First-principles data

According to PBEsol+DMFT, monoclinic PdPt2Ni4 (space group C2/m, #12) has an electronic specific heat coefficient of 69.412 mJ/(mol K²).
At the PBEsol+DMFT level, trigonal Hf3Zr6Ti3Fe2Se4 (space group P31m, #157) (external pressure of 3 GPa) shows an electronic specific heat coefficient of 39.37 mJ/(mol K²).
According to PBEsol+DMFT, orthorhombic Ti2Cu3Al (space group Cmmm, #65) has an electronic specific heat coefficient of 22.656 mJ/(mol K²).
At the PBEsol+DMFT level, tetragonal Co3Zn (space group P4/mmm, #123) shows an electronic specific heat coefficient of 63.16 mJ/(mol K²).
At the PBEsol+DMFT level, CuInO3 (space group R3m) shows an electronic specific heat coefficient of 5.745 mJ/(mol K²).
According to PBEsol+DMFT, tetragonal TaPd2Cu (space group P4/mmm, #123) has an electronic specific heat coefficient of 5.020 mJ/(mol K²).
At the PBEsol+DMFT level, trigonal Rh2Al3 (space group P-3m1, #164) shows an electronic specific heat coefficient of 7.175 mJ/(mol K²).
According to PBEsol+DMFT, the (110) facet of tetragonal Zr5Fe4Rh (space group P4/mmm, #123) (t_film = 4.5 Å) has an electronic specific heat coefficient of 83.29 mJ/(mol K²).
At the PBEsol+DMFT level, monoclinic NbPtS2Se2 (space group Cm, #8) shows an electronic specific heat coefficient of 9.144 mJ/(mol K²).
According to PBEsol+DMFT, tetragonal Co4Rh (space group I4/m, #87) has an electronic specific heat coefficient of 65.65 mJ/(mol K²).
At the PBEsol+DMFT level, orthorhombic Ti2WAu (space group Ama2, #40) shows an electronic specific heat coefficient of 7.928 mJ/(mol K²).
In experiments on PdTe2 (P-3m1), the Sommerfeld coefficient is 6 mJ/(mol K²) (from 0.4 to 3 K, from the normal state's heat capacity, on a single crystal). At the PBEsol+DMFT level, 1T-PdTe2 (under biaxial strain of +3% in the (10-10) plane) shows an electronic specific heat coefficient of 3.531 mJ/(mol K²).
According to PBEsol+DMFT, Cr2MoVN4 (space group P-6m2) (P-6m2 order with 9% unlike pairs) has an electronic specific heat coefficient of 16.072 mJ/(mol K²).
At the PBEsol+DMFT level, orthorhombic RuNi5 (space group Amm2, #38) shows an electronic specific heat coefficient of 63.36 mJ/(mol K²).
According to PBEsol+DMFT, the (100) facet of marcasite-type NiSe2 (space group Pnnm, #58) (t_film = 4.8 Å) has an electronic specific heat coefficient of 16.434 mJ/(mol K²).
At the PBEsol+DMFT level, La4Ni4FeRu3Al8 (space group I-42m) shows an electronic specific heat coefficient of 47.60 mJ/(mol K²).
According to PBEsol+DMFT, HfMoGa (space group P4/nmm) has an electronic specific heat coefficient of 2.517 mJ/(mol K²).
At the PBEsol+DMFT level, tetragonal Al6MoWCo4 (space group I4/mmm, #139) (with the lattice vectors of Ti6MoWCo4) shows an electronic specific heat coefficient of 56.00 mJ/(mol K²).
Experiment gives NbC (Fm-3m) a Sommerfeld coefficient of 2.84 mJ/(mol K²) (nearly stoichiometric composition). At the PBEsol+DMFT level, hexagonal NbC (space group P-6m2, #187) shows an electronic specific heat coefficient of 4.250 mJ/(mol K²).
According to PBEsol+DMFT, monoclinic Ti4CO (space group P2/m, #10) has an electronic specific heat coefficient of 17.580 mJ/(mol K²).
At the PBEsol+DMFT level, the (001) facet of orthorhombic Ti6CrGa5 (space group Immm, #71) (t_film = 6.0 Å) shows an electronic specific heat coefficient of 62.32 mJ/(mol K²).
According to PBEsol+DMFT, VFe3 (space group I4/mmm) has an electronic specific heat coefficient of 71.08 mJ/(mol K²).
At the PBEsol+DMFT level, hexagonal CoIr3Ge2 (space group P-6m2, #187) (external pressure of 6 GPa) shows an electronic specific heat coefficient of 11.280 mJ/(mol K²).
At the PBEsol+DMFT level, tetragonal Mg2ZrTi (space group P4mm, #99) shows an electronic specific heat coefficient of 7.016 mJ/(mol K²).